First-principles data

rhombohedral YAu4ZnAl2 (R-3m) was studied in r2SCAN, where its ħω_p (intraband, unscreened) equals 5.99 eV, its minimum unscreened plasma energy over polarizations equals 4.82 eV, its lowest bulk plasmon energy equals 12.48 eV, its LSPR quality factor −ε′/ε″ (λ = 633 nm) equals 0.71, its solar absorptivity of the opaque material equals 28 % and its luminous transmittance T_lum for a 10 nm thin film equals 28 %.
Within r2SCAN, tetragonal Ag2BeGeO4 (I-4) (remark: signs depend on the cell's orientation) is found to have an electro-optic coefficient r63 of 4.92 pm/V, an electro-optic coefficient r41 of 3.33 pm/V, an electro-optic coefficient r13 of -1.92 pm/V and an electro-optic coefficient r51 of -1.06 pm/V.
Within TASK, orthorhombic ordered VS0.5Se1.5 (Pmn21) is found to have a magnetization M of 0.36 μB per atom.
Within PBEsol, rhombohedral MnFe2Pt (R-3m) (at the lattice parameters of MnFe2Ni) is found to have a lowest optical phonon frequency at Γ (imaginary shown as negative) of 106.1 cm^-1.
Within r2SCAN, orthorhombic TiRuRhIr (Pmmm) is found to have a modulus of elasticity in shear of 141 GPa, a Young modulus of 363 GPa, a Poisson ratio of 0.28, a theoretical density of 13.1 g/cm³, an inverse volume compressibility of 280 GPa and a universal anisotropy of 0.82.
Mg2TiSn (P4/mmm) was studied in r2SCAN, where its σ_abs/V for a small spherical nanoparticle in water at λ = 400–700 nm equals 12 μm²/μm³ and its σ_abs/V for a small spherical nanoparticle in water at λ = 700–1350 nm equals 3.5 μm²/μm³.
Within r2SCAN+rVV10, trigonal Cs3Ag2HgCl9 (P-3m1) is found to have a σ_abs/V for a small spherical nanoparticle in water at λ = 400–700 nm of 4.9 μm²/μm³ and a σ_abs/V for a small spherical nanoparticle in water at λ = 700–1350 nm of 33 μm²/μm³.
Within r2SCAN, La3Zr5Ta2 (Pm) is found to have an energy relative to the most stable decomposition products of 40 meV per atom and a total density of states (TDOS) at E_F of 0.90 per eV per atom.
Ca2V3O8 (C2/m) (start: r²SCAN) was studied in spin-polarised G0W0 from r2SCAN (with r2SCAN+U's spin-orbit coupling added), where its splitting between majority- and minority-spin CBMs in r²SCAN-based G0W0 with spin-orbit interaction equals 0.57 eV and its E(lowest empty d) − E_CBM (G₀W₀/r²SCAN + SOC) equals 0.00 eV.
Fr2RbScBr6 (Fm-3m) was studied in r2SCAN+rVV10, where its volume per atom equals 39.2 Å^3/atom.
Within r2SCAN+rVV10, tetragonal silver aluminum sulfide (101)/orthorhombic cesium lead bromide (010) is found to have a work of separation W_sep of 0.619 J m-2, a minimum atom–atom distance between film and substrate of 2.36 Å and an interfacial dipole of 0.773 eV.
La18Mn8AgSb36 (C2) was studied in r2SCAN, where its bulk elastic modulus equals 58 GPa.
tetragonal Ba2IrCuO6 (I4/m) (under biaxial strain of +3% in the (100) plane) was studied in PBEsol+DMFT, where its maximum PM-phase persistent d-shell moment equals 0.795 Bohr magnetons and its largest instantaneous d-shell magnetic moment equals 0.944 Bohr magnetons.
Within HSE06, tetragonal NdPt3B (P4mm) is found to have a Seebeck coefficient S_a of the undoped material at 300 K of 1 uV/K, a Seebeck coefficient S_a of the undoped material at 600 K of 3 uV/K, a Seebeck coefficient S_a of the undoped material at 900 K of 5 uV/K, an intrinsic Seebeck coefficient along the c axis at 300 K of -1 uV/K, an intrinsic Seebeck coefficient along the c axis at 600 K of -3 uV/K and an intrinsic Seebeck coefficient along the c axis at 900 K of -5 uV/K.
rhombohedral Mn2O3 (manganese(III) oxide) (R-3) (under biaxial strain of -3% in the (0001) plane, other dimensions fixed) was studied in LDA, where its maximum local spin moment equals 4.891 Bohr magnetons. Measurements on unstrained Mn2O3 (Pbca) find an ordered moment of 3.5 μB (for Mn, 2 K, neutron powder diffraction).
Cd2SnS2Te (I4/mmm) was studied in PBEsol, where its volume per atom equals 23.9 Å^3/atom.